r2SCAN run on Ca2ZnSi [Amm2] finished: stiffness matrix element C11 = 119 GPa, stiffness matrix element C12 = 14.8 GPa, stiffness matrix element C13 = 24.7 GPa, stiffness matrix element C22 = 83.8 GPa, stiffness matrix element C23 = 26.0 GPa, stiffness matrix element C33 = 73.9 GPa
r2SCAN+U run on MgSc2V2O8 [C2] finished: stiffness matrix element C46 = -1.1 GPa
r2SCAN run on HfZr₂C₂ [No. 71] finished: stiffness matrix element C11 = 379 GPa, stiffness matrix element C12 = 80.8 GPa, stiffness matrix element C13 = 84.9 GPa, stiffness matrix element C22 = 382 GPa, stiffness matrix element C23 = 73.2 GPa, stiffness matrix element C33 = 313 GPa
r2SCAN run on cubic boron arsenide finished: stiffness matrix element C11 = 289 GPa, stiffness matrix element C12 = 66.6 GPa, stiffness matrix element C44 = 157 GPa [lab value: C11 285 GPa (zinc blende, single crystal, surface acoustic waves and picosecond ultrasonics), C12 79.5 GPa (cubic, single crystal, 298 K), C44 173 GPa (single crystal, 295 K, picosecond interferometry)]